DFT results

r2SCAN + SOC predicts that BaTe [Pm-3m] (remark: The undoped crystal's own electrons and holes change the coefficient by 10 μV/K or more up to 10¹⁸ per cm³ at 900 K, and the second set's often at heavier doping and lower temperature too. Those values hang on the gap, and on giving electrons and holes the same relaxation time. r2SCAN usually makes a gap too narrow. HSE06 gives these bands a gap of 1.42 eV) has a 600 K intrinsic carrier concentration of 1.2e+15 cm⁻³ and a 900 K intrinsic carrier concentration of 9.3e+16 cm⁻³.
r2SCAN+rVV10 with HSE06 band edges gives N incorporated on the Se sublattice in trigonal AlSe$_3$Si [P$\bar{3}$1m, trigonal] (in the growth that favours it most) an E$_f$(q = +1, E$_F$ = E$_{VBM}$) of 2.52 eV, an E$_f$(q = 0, E$_F$ = E$_{VBM}$) of 3.08 eV and an E$_f$(q = -1, E$_F$ = E$_{VBM}$) of 3.87 eV.
DFT-r2SCAN gives rhombohedral Bi$_3$Ge$_3$LaS$_3$Se$_9$ [R3c, rhombohedral] a r2SCAN Boltzmann-transport lattice thermal conductivity κ$_l$ along the best-conducting direction at 300 K of 0.40 W m-1 K-1.
DFT-HSE06 predicts that Cd2Ga6S11 [C2] has a calculated E$_{gap}$ of 2.76 eV.
DFT-r2SCAN gives Y2RhZn2 [C2/c] a spectral width of the indefinite-permittivity range of 0.00 eV and a mean interband ε″ (800–2500 nm) of 41.
DFT-r2SCAN predicts that triclinic BiO$_4$Zr [P$\bar{1}$, triclinic] has an average partial charge on bismuth by Bader partitioning of 2.34 e, an average partial charge on zirconium by Bader partitioning of 2.69 e and an average partial charge on oxygen by Bader partitioning of -1.26 e.
DFT-PBEsol predicts that monoclinic AlN$_4$Sc$_3$ [P2$_1$/m, monoclinic] has a ΔH$_f$ of -1.85 eV per atom.
DFT-r2SCAN gives monoclinic CoSe$_2$Te [C2/m, monoclinic] a volume of 22.0 Å³ per atom.
DFT-PBEsol gives orthorhombic BaBrSe [Immm, orthorhombic] (-4.5% uniaxial strain along [010]) a lowest ω$_{opt}$(Γ) (< 0 if imaginary) of 31.59 cm^-1, an average ε$_∞$ of 4.216 and a direction-averaged n(0) of 2.053.
DFT-r2SCAN gives Mg3Ag2Zn3 [Pmmm] a bulk resistivity times mean free path along the axis where the product is largest of 12.2 ×10⁻¹⁶ Ω m².
r2SCAN+U predicts that monoclinic perovskite lanthanum vanadite has a volume of 12.1 Å³ per atom. In the lab, it shows a volume of 12.05 Å³/atom (diffraction).
r2SCAN+rVV10 predicts that Hf$_3$Te$_2$(001) [I4/mmm] on TiO$_2$(100) [P4$_2$/mnm] has a shortest nearest-neighbour distance across the interface of 3.07 Å and an interfacial dipole of -1.38 eV.